Formula  Space group  Case  Theory  Remark  Result  experiment
Cl4F2K2U  P-1  -  HSE06  -  calculated energy gap 3.59 eV  -
Cu2MgSe3SiTe  Cm  -  r2SCAN  signs depend on the cell's orientation  frequency-doubling coefficient d31 38.6 pm/V; frequency-doubling coefficient d32 -21.2 pm/V; frequency-doubling coefficient d33 14.6 pm/V; frequency-doubling coefficient d13 12.2 pm/V; frequency-doubling coefficient d12 8.44 pm/V; frequency-doubling coefficient d11 6.79 pm/V  -
film of tetragonal MnO2(110) on tetragonal CuInS2(101)  -  -  r²SCAN+rVV10  -  work of separation 1.32 J/m²; shortest nearest-neighbor distance across the interface 2.16 Å; interface dipole Δ 1.70 eV  -
Sr3CaBi2O9  P-1  -  r2SCAN  -  energy above the hull (EAH) 0.0 meV atom⁻¹; crystal binding energy relative to isolated atoms 4.74 eV/atom; volumetric mass density 6.44 g/cm³; spin-orbit-corrected formation energy per atom -2.177 eV/atom  -
Fe3Ge2Sn  P6/mmm  -  HSE06  -  calculated energy gap 0.00 eV  -
BiGaIn  P21/m  -  r²SCAN+rVV10  -  second-order elastic constant C44 11.7 GPa; second-order elastic constant C55 32.3 GPa; second-order elastic constant C66 2.1 GPa; second-order elastic constant C15 -9.7 GPa; second-order elastic constant C25 19.3 GPa; second-order elastic constant C35 -7.4 GPa  -
CSi2ThV2  P4/mmm  -  r2SCAN  -  interband ε2 at 0.5 eV 67; interband ε2 at 0.75 eV 38; interband ε2 at 1 eV 35; interband ε2 at 1.25 eV 29; interband ε2 at 1.5 eV 24; interband ε2 at 2 eV 15  -
Ca3FeO12ScSi3  Ia-3  -  r²SCAN+U  -  energy above the hull (EAH) 2 meV atom⁻¹; volumetric mass density 3.68 g/cm³  -
Cl6KMgTi  C2/c  at T = 300 K  r²SCAN+U+rVV10  -  lattice thermal conductivity along the a axis 1.3 W/mK; b-axis lattice thermal conductivity 1.2 W/mK; c-axis lattice thermal conductivity 0.57 W/mK  -
CoFeGeTi  F-43m  -  r2SCAN  -  interband ε2 at 3 eV 27; interband ε2 at 5 eV 11  -
AsBrHg3Se4  P63mc  -  r²SCAN+rVV10 shifted to the HSE06 gap  -  no(589 nm) 3.55; refractive index at 589 nm for light polarized along c 2.92  -
SiO2  C2/m  -  r2SCAN  -  per-atom electron population of the occupied Si(3p) states 0.9; occupied Si 3p band center relative to the valence band maximum -4.53 eV; per-atom electron population of the occupied O(2p) states 5.2; occupied O 2p band center relative to the valence band maximum -2.67 eV  -
Ca2Pd2Sr  C2/c  -  r2SCAN  -  unscreened Drude plasma frequency ħω_p 2.82 eV; minimum principal-axis bare plasma energy ħω_p,min 2.37 eV; lowest volume plasmon energy Ep 9.13 eV; localized surface plasmon resonance quality factor −ε1/ε2 at 633 nm 0.75; solar-weighted absorptance of an optically thick sample 41 %; visible light transmittance of a 10 nm film 51 %  -
germanium(II) fluoride (GeF2)  P212121  electron transport  HSE06+SOC  -  Seebeck coefficient at 900 K and a carrier concentration of 1e+18 cm⁻³ -732 uV/K; Seebeck coefficient at 900 K and a carrier concentration of 1e+19 cm⁻³ -534 uV/K; Seebeck coefficient at 900 K and a carrier concentration of 1e+20 cm⁻³ -339 uV/K; Seebeck coefficient at 900 K and a carrier concentration of 1e+21 cm⁻³ -166 uV/K  -
BaBiHMg(100)  P4/nmm  t_film = 9.4 Å  HISS  -  calculated energy gap 1.74 eV  -
Al4BaO7  Pmn21  magnesium substitutional on aluminum (Mg_Al), 4b position, fractional coordinates 0.25, 0.18, 0.47  r²SCAN with HSE06 band edges  -  E_ZPL (electron capture, initial charge 0) 4.77 eV; Franck–Condon shift for electron capture at charge 0 1.24 eV; mean phonon energy of the q → q − 1 electron-capture transition with q = 0 60 meV; classical nonradiative multiphonon (NMP) barrier for electron capture in charge state 0 2.51 eV; PL band maximum ħω_max for radiative capture of a CBM electron in charge state 0 3.53 eV; FWHM at 300 K of the luminescence from electron capture by a centre of charge 0 0.71 eV  -
C6H14Cl4N4  Pnnm  -  r²SCAN+rVV10  -  electron effective mass 13.00 m₀  -
Co2GaZr2  Immm  -  r2SCAN  metallic, and in good metals electrons carry most of the heat  bulk-to-shear modulus ratio 2.58; longitudinal sound velocity vL 5.30 km/s; speed of sound (transverse waves) 2.68 km/s; vm 3.01 km/s; θ_Debye 355 K; minimum lattice thermal conductivity κ_min 0.93 W/mK  -
Cmcm ScGe2(021) on Pnma Sn2S3(101)  -  -  r²SCAN+rVV10 with HSE06 band edges  this method failed a lab check: a barrier's change between two metals on one substrate  n-SBH 0.64 eV; p-SBH 0.58 eV  -
film of tetragonal TiAl(101) on rhombohedral Ga2O3(0001)  -  -  r²SCAN+rVV10  this method failed a lab check: work of separation  work of separation 1.91 J/m²  -
Cl6CsMnNi  P312  -  MACE-MPA-0 (machine-learned potential)  -  bulk modulus B0 18 GPa  -
OOsPPr  P4/nmm  -  r2SCAN  -  per-atom electron population of the occupied O(2p) states 4.8; band center ε_2p − EF of occupied O states -3.81 eV  -
PbCrSbO6  P-31c  -  HSE06  -  calculated minimum direct band gap 1.36 eV; calculated band gap with SOC 1.24 eV  -
AgF2O2Ta  P21/m  -  r2SCAN  -  average phonon frequency of the Ag atoms 83 cm^-1; average phonon frequency of the Ta atoms 183 cm^-1; average phonon frequency of the O atoms 441 cm^-1; average phonon frequency of the F atoms 296 cm^-1  -
dititanium nitride (Ti2N)  P-31m  -  r2SCAN  -  E_f -1.39 eV/atom  Ti2N (P42/mnm): formation enthalpy = -397.4 kJ/mol (handbook value quoted as experimental)
Cl6CrNa3  P-31c  at T = 300 K  r²SCAN+U  -  lattice contribution to the thermal conductivity 0.92 W/mK; kL (no isotope scattering) 0.92 W/mK; lattice thermal conductivity at a grain size of 100 nm 0.77 W/mK; thermal diffusivity due to phonons 0.57 mm²/s; constant-volume heat capacity 1.61 MJ/(m³ K); Cv-weighted anharmonic phonon linewidth as % of frequency 5.5  -
Na2NiInF7  Pnma  -  r²SCAN+U  -  maximum spin moment within an atomic sphere 1.74 μ_B; avg. spin splitting (VBM − 1 eV to VBM) 0.005 eV; average spin splitting within 1 eV above the conduction band minimum 0.019 eV; energy change from the most favourable altermagnetic order to the most favourable competing order 0.2 meV per magnetic atom  -
CrLaTe3  Pnma  -  r²SCAN+rVV10  -  first-neighbor distance r(Cr–Te) 2.71 Å; first-neighbor distance r(La–Te) 3.32 Å  -
BiGaLaSb  P21  germanium substitutional on bismuth (Ge_Bi), 1 out of 8  optB88-vdW  doubtful: it includes the strain energy of another functional's geometry  energy of substitution 0.31 eV  -
CoAu3In3Sn  Pmm2  spins alternating (001) planes  r2SCAN  -  magnetic moment 0.00 μB/atom  -
yttrium orthoniobate (YNbO4)  I41/amd  -  B1WC  -  calculated direct band gap 5.543 eV  YNbO4 (monoclinic fergusonite, C2/c): band gap = 4.55 eV (powder, UV-vis diffuse reflectance)
O6TeTiZn  P-31c  electron transport  r²SCAN+SOC  -  maximum power factor per unit relaxation time (PF/τ) at 300 K 8.1 ×10¹⁰ W/(m K² s); maximum power factor per unit relaxation time (PF/τ) at 600 K 19 ×10¹⁰ W/(m K² s); maximum power factor per unit relaxation time (PF/τ) at 900 K 24 ×10¹⁰ W/(m K² s)  -